First-principles data

Within r2SCAN, Ga4SnSb2Te (space group I-42m) (at 2 GPa) is found to have a lattice constant a of 6.085 Å, a lattice constant c of 12.23 Å, a density of 5.638 g/cm³, a mean distance to the nearest neighbour of 2.614 Å, a shortest distance from Te to its first shell of neighbours of 2.712 Å and a longest distance from Te to its first shell of neighbours of 2.712 Å.
L10 MnPd (space group P4/mmm) (+1% biaxial strain in the (001) plane) was studied in r2SCAN, where its lattice constant a equals 2.920 Å, its lattice constant c equals 3.509 Å, its density equals 8.953 g/cm³, its mean distance to the nearest neighbour equals 2.710 Å, its shortest distance from Pd to its first shell of neighbours equals 2.710 Å and its longest distance from Pd to its first shell of neighbours equals 2.920 Å. Measurements on unstrained MnPd (P4/mmm) find a = 2.877, c = 3.585 Å (diffraction).
half-Heusler yttrium platinum antimonide was studied in PBEsol, where its lattice constant a equals 6.529 Å, its density equals 9.686 g/cm³, its mean distance to the nearest neighbour equals 2.827 Å and its mean distance from Y to its 4 nearest neighbours equals 2.827 Å. Experimentally, YPtSb (F-43m) has a = 6.516 Å (diffraction).
Within r2SCAN, Cd2SSe (space group R3m) (+3% biaxial strain in the (0001) plane) is found to have a lattice constant a of 4.375 Å, a lattice constant c of 20.30 Å, a density of 4.973 g/cm³, a mean distance to the nearest neighbour of 2.600 Å, a shortest distance from S to its first shell of neighbours of 2.557 Å and a longest distance from S to its first shell of neighbours of 2.618 Å.
Within r2SCAN, Ba2Pt2SnSbGe4 (space group Amm2) is found to have a lattice constant a of 6.715 Å, a lattice constant b of 6.715 Å, a lattice constant c of 10.47 Å, a density of 8.413 g/cm³ and a mean distance to the nearest neighbour of 2.774 Å.
tetragonal HfAuAg (space group I4mm) was studied in r2SCAN, where its lattice constant a equals 3.537 Å, its lattice constant c equals 8.793 Å, its density equals 14.60 g/cm³ and its mean distance to the nearest neighbour equals 2.878 Å.
RbKAg2Te2 (space group P-3m1) was studied in r2SCAN, where its lattice constant a equals 4.808 Å and its lattice constant c equals 9.932 Å.
Within r2SCAN, NiAs-type IrSn (space group P63/mmc) (+1.5% biaxial strain in the (11-20) plane) is found to have a lattice constant a of 4.021 Å, a lattice constant c of 5.727 Å, a density of 13.10 g/cm³, a mean distance to the nearest neighbour of 2.708 Å, a shortest distance from Ir to its first shell of neighbours of 2.708 Å and a longest distance from Ir to its first shell of neighbours of 2.864 Å. In experiments on unstrained IrSn (NiAs type (B8), P63/mmc), a = 3.99, c = 5.57 Å.
nickelphosphide (trinickel phosphide) was studied in r2SCAN, where its lattice constant a equals 8.882 Å and its lattice constant c equals 4.340 Å. Experiment gives it a = 8.954, c = 4.386 Å (tI32).
Within PBE, LiClO4 (space group Pnma) is found to have a lattice constant a of 8.763 Å, a lattice constant b of 7.063 Å and a lattice constant c of 4.966 Å. As measured, it has a = 8.645, b = 6.851, c = 4.825 Å (173 K, diffraction, on the paper's own axes).
UBi2O6 (space group P-3m1) (+3% biaxial strain in the (0001) plane) was studied in r2SCAN, where its lattice constant a equals 4.018 Å, its lattice constant c equals 9.204 Å, its density equals 9.703 g/cm³, its mean distance to the nearest neighbour equals 2.194 Å, its shortest distance from U to its first shell of neighbours equals 1.959 Å and its longest distance from U to its first shell of neighbours equals 1.959 Å.
Within revPBE, trigonal manganous bromide (space group P-3m1) (remark: it relaxed far from the starting structure) is found to have a lattice constant a of 3.939 Å and a lattice constant c of 8.634 Å. Measurements on it find a = 3.873, c = 6.272 Å.
Within HSEsol, tetragonal Re2Al (space group I4/mmm) is found to have a lattice constant a of 2.971 Å and a lattice constant c of 9.441 Å. In the lab, Re2Al (I4/mmm) shows a = 2.98, c = 9.58 Å (powder).
AgAlTe2 (space group I-42d) was studied in SCAN, where its lattice constant a equals 6.332 Å and its lattice constant c equals 12.073 Å. Measurements on it find a = 6.3 Å (chalcopyrite, 300 K).
monoclinic gallium bromide (space group P2_1/c) was studied in r2SCAN, where its lattice constant a equals 9.031 Å, its lattice constant b equals 5.780 Å, its lattice constant c equals 11.236 Å and its cell angle β equals 107.86 degrees.
Within PBEsol, orthorhombic elemental gallium (space group Cmcm) (at 9 GPa) is found to have a lattice constant a of 2.645 Å, a lattice constant c of 3.138 Å, a density of 7.117 g/cm³, a mean distance to the nearest neighbour of 2.607 Å, a shortest distance from Ga to its first shell of neighbours of 2.607 Å and a longest distance from Ga to its first shell of neighbours of 2.755 Å. In the lab, Ga (Cmcm) shows a = 2.9, b = 8.13, c = 3.17 Å (257 K, diffraction, on the paper's own axes). In the lab, Ga (complex, Cmce) at ambient pressure shows a density of 5.91 g/cm³ (298 K).